{"formula": "Sr₃GeO₅", "sg": "No. 130", "case": "at 300 kelvin", "xc": "DFT (r2SCAN)", "force from third-order IFCs as % of that from second-order IFCs at classical thermal displacements": 16, "4ph percentage of the scattering rate of heat-carrying modes": 13, "wave-like tunneling share of κL in percent": 26}
{"formula": "gold monoselenide (AuSe)", "sg": "No. 12", "xc": "r²SCANh", "ΔEf [eV per atom]": -0.14, "measured": "formation enthalpy -7.95 kJ/mol (powder, 298.15 K, Knudsen effusion vapour pressure)"}
{"formula": "I4/mmm In(101) on Pnma SrZnO2(001)", "xc": "r²SCAN+rVV10 with HSE06 band edges", "remark": "this method failed a lab check: a barrier's change between two metals on one substrate", "φBn [eV]": 0.45, "φBp [eV]": 3.41}
{"formula": "Mn4Si7", "sg": "P-4c2", "xc": "DFT (r2SCAN)", "computed E_gap [eV]": 1.00, "measured": "band gap 0.6 eV (from intrinsic conduction above 500 C, compositions MnSi1.73 to MnSi1.75)"}
{"formula": "Bi2Ge2S5", "sg": "P-3m1", "case": "holes", "xc": "r²SCAN + SOC", "remark": "The undoped crystal's own electrons and holes change the coefficient by 10 μV/K or more up to 10¹⁹ per cm³ at 600 K and up to 10²⁰ at 900 K, and the second set's often at heavier doping and lower temperature too. Those values hang on the gap, and on giving electrons and holes the same relaxation time. r2SCAN usually makes a gap too narrow. HSE06 gives these bands a gap of 0.62 eV", "(PF/τ)_max (300 K) [×10¹⁰ W/(m K² s)]": 20, "(PF/τ)_max (600 K) [×10¹⁰ W/(m K² s)]": 41}
{"formula": "BaCoSi", "sg": "P4/nmm", "xc": "r²SCAN+rVV10", "shortest Co–Si bond length [Å]": 2.24, "shortest Ba–Si bond length [Å]": 3.30}
{"formula": "Zr₂Ti₂C₃", "sg": "No. 12", "xc": "DFT (r2SCAN)", "absolute value of the nuclear quadrupole coupling constant of titanium [MHz]": 36.1, "highest nuclear quadrupole resonance frequency of titanium [MHz]": 7.59}
{"formula": "Sr4Bi2O9", "sg": "P21/c", "case": "Pm on Sr's site, site 4e at 0.16 0.0 0.67, in equilibrium with the phases into which the crystal would decompose", "xc": "r²SCAN with HSE06 band edges", "remark": "further charges may be stable", "defect formation energy ΔHD,q (q = +1, EF = EV) [eV]": -2.04}
{"formula": "lead nickel tungstate (Pb₂NiWO₆)", "sg": "No. 12", "xc": "DFT (r2SCAN)", "conduction-band effective mass [m₀]": 0.93}
{"formula": "YAg₅Se₄", "sg": "No. 71", "xc": "DFT (r2SCAN)", "m*h,a [m₀]": 0.084, "hole mass along the b-axis [m₀]": 1.1, "c-axis hole effective mass [m₀]": 2.1}
{"formula": "CaGe", "sg": "No. 63", "xc": "DFT (r2SCAN)", "EFG Vzz (Ca) [×10²¹ V/m²]": -0.89, "ηQ(Ca)": 0.04, "absolute value of the nuclear quadrupole coupling constant of calcium [MHz]": 0.875, "highest nuclear quadrupole resonance frequency of calcium [MHz]": 0.187, "EFG Vzz (Ge) [×10²¹ V/m²]": -11.6, "ηQ(Ge)": 0.60}
{"formula": "Nb₂CAs MAX phase", "xc": "DFT (r2SCAN)", "shear modulus G [GPa]": 130, "Young's modulus E [GPa]": 325}
{"formula": "(0001)-oriented BiCoSeO₆ surface", "sg": "No. 163", "case": "outermost layer half a layer of Bi, subsurface 3 O", "xc": "r²SCAN+U", "surface energy γ [J/m²]": 0.81}
{"formula": "Cu₇IrAl₈O₁₆", "sg": "No. 10", "case": "pair in the far arrangement", "xc": "DFT (PBEsol)", "remark": "doubtful: the moment doesn't fit the electron count, so bands are partly filled on this k-mesh", "total magnetic moment per cell [Bohr magnetons]": 1.335, "maximum spin magnetic moment on a single atom [Bohr magnetons]": 0.379}
{"formula": "Cu₂AlSe₂S", "sg": "No. 9", "xc": "DFT (r2SCAN)", "second-order elastic constant C44 [GPa]": 15.4, "second-order elastic constant C55 [GPa]": 22.8, "second-order elastic constant C66 [GPa]": 30.0, "second-order elastic constant C15 [GPa]": 8.8, "second-order elastic constant C25 [GPa]": -9.1, "second-order elastic constant C35 [GPa]": -3.0}
{"formula": "Sc₃Bi₂Se", "sg": "No. 70", "xc": "DFT (r2SCAN)", "D_calc [g/cm3]": 7.05, "decomposition energy (negative if stable) [meV/atom]": 47, "energy of cohesion [eV per atom]": 4.33, "density of states at the Fermi energy [per eV per atom]": 0.44}
{"formula": "Sc₂TaCo₅B₂", "sg": "No. 127", "xc": "DFT (r2SCAN)", "Drude plasma energy ħΩ_p [eV]": 2.65, "root-mean-square Fermi velocity [×10⁵ m/s]": 3.29, "figure of merit ρ0λ [×10⁻¹⁶ Ω m²]": 24.9, "minimum unscreened plasma frequency [eV]": 1.54, "max. plasma freq. [eV]": 4.04, "best-axis ρλ [×10⁻¹⁶ Ω m²]": 11.8}
{"formula": "LaRhSn", "sg": "No. 62", "case": "Mössbauer hyperfine parameters of 119Sn", "xc": "DFT (r2SCAN)", "δ(Sn) relative to CaSnO₃ or SnO₂ [mm/s]": 1.80, "Sn Mössbauer ΔEQ [mm/s]": 0.85, "EFG Vzz (Sn) [×10²¹ V/m²]": -10.1, "ηQ(Sn)": 0.33}
{"formula": "SrAg₂Te₂", "sg": "No. 139", "xc": "DFT (PBEsol)", "harmonic average of the effective mass of holes over crystal directions [m₀]": 0.400, "G_VRH [GPa]": 15.65, "VRH Young's modulus [GPa]": 42.51, "energy relative to the P-3m1 phase [meV/atom]": 42.38, "VRH Poisson's ratio": 0.358}
{"formula": "MnCo₃Ni₂", "sg": "No. 38", "xc": "HISS", "computed E_gap [eV]": 0.00}
{"formula": "Ti₃Nb₂Pt", "sg": "No. 65", "xc": "DFT (r2SCAN)", "spectral width of the hyperbolic regime [eV]": 0.00, "average interband contribution to Im(ε) in the 800–2500 nm range": 61}
{"formula": "RbMgInBr₆", "sg": "No. 163", "xc": "r²SCAN+rVV10 shifted to the HSE06 gap", "direct-transition absorption onset at α = 1 × 10⁴ cm⁻¹ [eV]": 4.16, "computed energy difference ΔE (absorption onset minus band gap) [eV]": 0.05, "direct-transition absorption onset at α = 10 × 10⁴ cm⁻¹ [eV]": 4.42, "coefficient of direct absorption for 589 nm light [per μm]": 0.00, "ideal solar cell efficiency for a 0.5 μm thick absorber with direct absorption only [%]": 0.0}
{"formula": "barium hexathiohypodiphosphate (Ba₂P₂S₆)", "sg": "No. 14", "case": "(011) facet, outermost layer BaS, subsurface S, from the bulk band edges", "xc": "r²SCAN+rVV10", "surface electron affinity χ [eV]": 2.31}
{"formula": "ErAgTe₂", "sg": "No. 113", "case": "pressure: 4 GPa", "xc": "CHGNet 0.3.0 (machine-learned potential)", "remark": "doubtful: it relaxed to a cell whose proportions differ from the given one's by over 8%", "V/N [Å3/atom]": 27.6}
{"formula": "Ba3GdFe2O9", "sg": "P3m1", "xc": "r²SCAN+U shifted to the HSE06 gap", "computed energy difference ΔE (absorption onset minus band gap) [eV]": 0.03, "direct-transition absorption onset at α = 10 × 10⁴ cm⁻¹ [eV]": 0.94, "coefficient of direct absorption for 589 nm light [per μm]": 9.0, "ideal solar cell efficiency for a 0.5 μm thick absorber with direct absorption only [%]": 26.3}
{"formula": "Nb₂V₃Rh", "sg": "No. 194", "xc": "DFT (r2SCAN)", "nearest-neighbour V–V distance [Å]": 2.43, "shortest V–Rh bond length [Å]": 2.57, "shortest Nb–V bond length [Å]": 2.92}
{"formula": "rhombohedral LaGaO3", "sg": "R-3c", "case": "H substituting for O, 1 in 18", "xc": "DFT (PBEsol)", "substitution energy [eV]": 5.36}
{"formula": "La4BBr5", "sg": "C2/m", "xc": "r²SCAN+rVV10", "EFG Vzz (B) [×10²¹ V/m²]": -0.09, "ηQ(B)": 0.28, "absolute value of the nuclear quadrupole coupling constant of boron [MHz]": 0.088, "highest nuclear quadrupole resonance frequency of boron [MHz]": 0.045}
{"formula": "Zr₂RuRh", "sg": "No. 123", "xc": "DFT (r2SCAN)", "Bader volume averaged over Zr sites [Å3]": 13.3, "Bader volume averaged over Ru sites [Å3]": 21.9, "Bader volume averaged over Rh sites [Å3]": 21.4}
{"formula": "Cu₂HfIn", "sg": "No. 225", "xc": "DFT (r2SCAN)", "r2SCAN work of adhesion to Zn(0001) [J/m²]": 2.19, "wetting ratio with the zinc (0001) surface calculated using the r²SCAN meta-GGA": 2.807}
{"formula": "Sr₃V₂H₂O₅", "sg": "No. 71", "xc": "GW (G0W0 from r²SCAN)", "computed E_gap [eV]": 1.75}
{"formula": "orthorhombic MoRuP", "xc": "DFT (r2SCAN)", "one-dimensional rms displacement of Mo atoms at 0 K [Å]": 0.033, "one-dimensional rms displacement of Ru atoms at 0 K [Å]": 0.030, "one-dimensional rms displacement of P atoms at 0 K [Å]": 0.042}